Computed values

According to r²SCAN, PtNd<sub>2</sub>BaO<sub>5</sub> [#127] (remark: 4f moments left out) has a net magnetic moment of 0.00 μB/atom.

According to WC, ZnGeN<sub>2</sub> (zinc germanium nitride) [#166] (-1.2% biaxial strain in the (0001) plane) has a calculated band gap of 0.86 eV. In the lab, unstrained ZnGeN2 (Pna21) shows a band gap of 3.2 eV (powder, diffuse reflectance at room temperature).

At the r2SCAN+rVV10 level, LiSnP [R-3m] shows a calculated band gap of 0.00 eV.

According to r²SCAN, ZrBr2Cl2 [P2] (remark: doubtful: it includes the strain energy of another functional's geometry) has an energy of mixing from ZrCl4 and ZrBr4 in the P2/c structure of 2.186 meV/atom.